Ag₃Pt [I4/mmm] was studied in HSE06, where its average DOS within approximately ±0.2 eV of the Fermi level equals 0.230 states/eV per atom, its Fermi velocity averaged over the Fermi surface equals 11.92 10⁵ m/s, its shear modulus (VRH average) equals 38.08 GPa, its VRH-averaged elastic modulus E equals 103.5 GPa, its elastic stiffness c11 equals 153.1 GPa and its elastic stiffness c12 equals 99.11 GPa.

Within HSE06, GeO₈PaV₂ [Cmm2] is found to have a calculated smallest direct band-gap energy Eg,dir of 2.63 eV and a calculated Eg (with SOC) of 1.99 eV.

Ba2Ag5BiS6 [C2/m] was studied in r2SCAN, where its average electron effective mass equals 0.64 m_0.

Within r²SCAN+U+rVV10, Au₂CuO₄ [I4₁/a] is found to have an elastic shear modulus of 54 GPa and an E-modulus of 142 GPa.

Measurements on SnGe7 (alloy, Fd-3m) find a band gap of 0.44 eV (film, 295 K, micro-photoluminescence peak of the direct band-edge emission). Within AM05, SnGe7 [P-4m2] is found to have a calculated bandgap energy of 0.0 eV.

Within r²SCAN with HSE06 band edges, O vacancy in delafossite CuScO2 [R-3m] (in the growth that favours it most) (remark: further charges may be stable) is found to have a ΔEf(q = +2) with the Fermi energy at the VBM of 2.15 eV, a ΔEf(q = +1) with the Fermi energy at the VBM of 2.89 eV, a ΔEf(q = 0) with the Fermi energy at the VBM of 4.07 eV, a ΔEf(q = -1) with the Fermi energy at the VBM of 7.21 eV and a ΔEf(q = -2) with the Fermi energy at the VBM of 10.05 eV.

Within r2SCAN, La2MgSiO6 [R-3] is found to have a ∂Eg/∂p of -7.6 meV/GPa, a calculated band gap volume deformation potential of 1.37 eV, a calculated direct band gap deformation potential ∂Eg,dir/∂ln V of 1.97 eV and a B of 181 GPa.

Within r²SCAN+rVV10, As₃Co₂La [Pbcm] is found to have a largest site-resolved magnetic moment of 1.15 μ_B, a net magnetization of 0.00 T, an absolute DOS spin polarization at EF of 0.00 % and an energy gain of the FM state over the most stable alternative spin configuration of -59 meV per magnetic atom.

Within r2SCAN, HfTiAl6 [P4/mmm] is found to have an orbital-resolved DOS at EF for Hf 5d (eV⁻¹ per Hf atom) of 0.71, an orbital-resolved DOS at EF for Ti 3d (eV⁻¹ per Ti atom) of 1.33 and an orbital-resolved DOS at EF for Al 3p (eV⁻¹ per Al atom) of 0.17.

Ba₃SrZn₂ [P4/mmm] was studied in r2SCAN, where its magnetic moment on the strontium atom equals 0.10 μ_B and its magnetic moment on the zinc atom equals 0.05 μ_B.

InLaPdRh [P-3m1] was studied in r2SCAN, where its Bader partial charge averaged over La sites equals 1.50 e, its Bader partial charge averaged over Rh sites equals -0.94 e, its Bader partial charge averaged over Pd sites equals -0.82 e and its Bader partial charge averaged over In sites equals 0.27 e.

Within PBEsol, otavite (CdCO3) [R-3c] is found to have a calculated bandgap energy of 2.8 eV.